Table 8. Electron affinity of some elements
Element	EA (kJ/mol)
iridium (Ir)	151
platinum (Pt)	205
gold (Au)	223
mercury (Hg)	unbound
thallium (Tl)	31
lead (Pb)	34